Benchmark for ZnPo (F-43m)

Lattice constant a: calculated: HSE06 6.353 Å; r²SCAN 6.326 Å | lab: 6.309 Å (sphalerite, 298 K); 6.28 Å
Volume: calculated: r²SCAN 31.64 Å³/atom; B3LYP 33.56 Å³/atom; LDA 30.77 Å³/atom; SCAN+rVV10 30.25 Å³/atom; PBEsol+SOC 31.55 Å³/atom; HSE06+D3 30.37 Å³/atom; PET-MAD-S 1.6 (machine-learned potential) 31.65 Å³/atom; r2SCAN+rVV10 31.08 Å³/atom; PBEsol 30.98 Å³/atom; optB88-vdW 33.31 Å³/atom; HSEsol 30.94 Å³/atom; GAM 35.91 Å³/atom; HSE06 32.06 Å³/atom; B3PW91 31.98 Å³/atom | lab: 31.39 Å³/atom (diffraction)
Density: calculated: HSE06 7.1 g/cm³; HSEsol 7.36 g/cm³; r2SCAN+rVV10 7.33 g/cm³; B3LYP 6.75 g/cm³; HSE06+D3 7.5 g/cm³; r²SCAN 7.2 g/cm³ | lab: 7.2 g/cm³ (sphalerite)